Simulation summary

1. MnFeOTe (space group P21/m): r²SCAN constant-volume heat capacity (Cv, 50 K) 29.2 J/(mol K), constant-volume heat capacity (Cv, 100 K) 55.2 J/(mol K), constant-volume heat capacity (Cv, 200 K) 79.6 J/(mol K), constant-volume heat capacity (Cv, 298 K) 88.8 J/(mol K), constant-volume heat capacity (Cv, 600 K) 96.8 J/(mol K), constant-volume heat capacity (Cv, 1000 K) 98.8 J/(mol K)
2. Cu3Ge (tricopper germanide) (space group P63/mmc): first-order quasi-harmonic phonons in HSE06 (with r²SCAN's k-mesh correction) coefficient of linear thermal expansion α_L at room temperature, averaged over directions (HSE06 hybrid functional) 20.3 ×10⁻⁶ K⁻¹, mode-averaged Gruneisen parameter ⟨γ⟩ from HSE06 at room temperature 2.34, HSE06 thermal pressure coefficient at room temperature 7.32 MPa/K, HSE06 bulk modulus (Reuss average) at room temperature 112.6 GPa, HSE06 isobaric heat capacity at room temperature 100.8 J/(mol K), V(300 K) from first-order QHA with HSE06 13.02 Å3/atom
3. YFe2CoC (space group P4/mmm): PBEsol+DMFT γ 62.55 mJ/(mol K²)
4. RhAl7 (space group P4/mmm): PBEsol softest optical mode frequency at q = 0 (negative if unstable) 79.60 cm⁻¹, average linear thermal expansion coefficient at room temperature 16.86 ×10⁻⁶ K⁻¹, average Grüneisen parameter at room temperature 2.227, constant-pressure heat capacity at room temperature 188.32 J/(mol K), entropy at 298.15 K 219.28 J/(mol K)
5. Ga-substituted Cu9Al4 (7 of 16 Al sites): r²SCAN volume change relative to the constituent elements -6.54 %, enthalpy of formation from the elements -0.180 eV/atom, decomposition energy (compound minus competing phases) -0.000015 eV/atom
6. Zr4Ti2C3S3 (space group C2/c): r²SCAN energy above hull (E_hull) 36 meV atom⁻¹, cohesive energy of the solid 6.79 eV atom⁻¹, electronic DOS g(E_F) 0.20 per eV per atom, unenhanced Sommerfeld coefficient γ 5.8 mJ/(mol K²), ρ 5.63 g/cm³
7. Sr6RhPt (space group P-31c): r²SCAN energy above hull (E_hull) 1 meV atom⁻¹, cohesive energy of the solid 3.11 eV atom⁻¹, electronic DOS g(E_F) 0.59 per eV per atom, unenhanced Sommerfeld coefficient γ 11.20 mJ/(mol K²), ρ 4.10 g/cm³, formation energy with SOC -0.357 eV atom⁻¹
8. BiS2 (bismuth disulfide) (space group C2/m): r²SCAN+rVV10 phonon contribution to the entropy (T = 50 K) 19.5 J/(mol K), phonon contribution to the entropy (T = 100 K) 45.3 J/(mol K), phonon contribution to the entropy (T = 200 K) 84.9 J/(mol K), phonon contribution to the entropy (T = 298 K) 111.6 J/(mol K), phonon contribution to the entropy (T = 600 K) 162.0 J/(mol K), phonon contribution to the entropy (T = 1000 K) 199.8 J/(mol K)
9. Ni7Zn6Ge2 (space group Fd-3m): r²SCAN constant-volume heat capacity (Cv, 50 K) 92 J/(mol K), constant-volume heat capacity (Cv, 100 K) 230 J/(mol K), constant-volume heat capacity (Cv, 200 K) 326 J/(mol K), constant-volume heat capacity (Cv, 298 K) 351 J/(mol K), constant-volume heat capacity (Cv, 600 K) 368 J/(mol K), constant-volume heat capacity (Cv, 1000 K) 372 J/(mol K)
10. CuNi9O10 (space group P-1): r²SCAN+U constant-volume heat capacity (Cv, 50 K) 34 J/(mol K), constant-volume heat capacity (Cv, 100 K) 150 J/(mol K), constant-volume heat capacity (Cv, 200 K) 328 J/(mol K), constant-volume heat capacity (Cv, 298 K) 406 J/(mol K), constant-volume heat capacity (Cv, 600 K) 472 J/(mol K), constant-volume heat capacity (Cv, 1000 K) 488 J/(mol K)
11. Y2O2Te (yttrium oxytelluride) (space group I4/mmm): r²SCAN softest optical mode frequency at q = 0 (negative if unstable) 66.41 cm⁻¹, average linear thermal expansion coefficient at room temperature 13.43 ×10⁻⁶ K⁻¹, α_⊥c(300 K) 12.24 ×10⁻⁶ K⁻¹, CTE ∥ c at room temperature 15.79 ×10⁻⁶ K⁻¹, average Grüneisen parameter at room temperature 1.850, constant-pressure heat capacity at room temperature 108.80 J/(mol K)
12. TiZrCoSi2 (space group F222): PBEsol+DMFT γ 25.655 mJ/(mol K²)
13. LaAu2In4 (space group Pnma): r²SCAN energy above hull (E_hull) 0.0 meV atom⁻¹, cohesive energy of the solid 3.47 eV atom⁻¹, electronic DOS g(E_F) 0.30 per eV per atom, unenhanced Sommerfeld coefficient γ 4.97 mJ/(mol K²), ρ 10.03 g/cm³, formation energy with SOC -0.580 eV atom⁻¹ [observed: Sommerfeld coefficient 4.998 mJ/(mol K²) (at a low temperature, from the heat capacity, on a single crystal)]
14. Mg3WN3 (space group Cmcm): r²SCAN constant-volume heat capacity (Cv, 50 K) 13.3 J/(mol K), constant-volume heat capacity (Cv, 100 K) 44.1 J/(mol K), constant-volume heat capacity (Cv, 200 K) 100.8 J/(mol K), constant-volume heat capacity (Cv, 298 K) 131.6 J/(mol K), constant-volume heat capacity (Cv, 600 K) 161.0 J/(mol K), constant-volume heat capacity (Cv, 1000 K) 169.4 J/(mol K)
15. EuRuGe (space group P4/nmm): r²SCAN energy above hull (E_hull) 0.0 meV atom⁻¹, cohesive energy of the solid 4.74 eV atom⁻¹, electronic DOS g(E_F) 0.62 per eV per atom, unenhanced Sommerfeld coefficient γ 4.35 mJ/(mol K²), ρ 8.40 g/cm³
16. amorphous Si93Al7 oxynitride with 72% N: r²SCAN+rVV10 (remark: a learned potential made the glass) S_vib(300 K) 1.29 k_B per atom, zero-point vibrational energy 109 meV atom⁻¹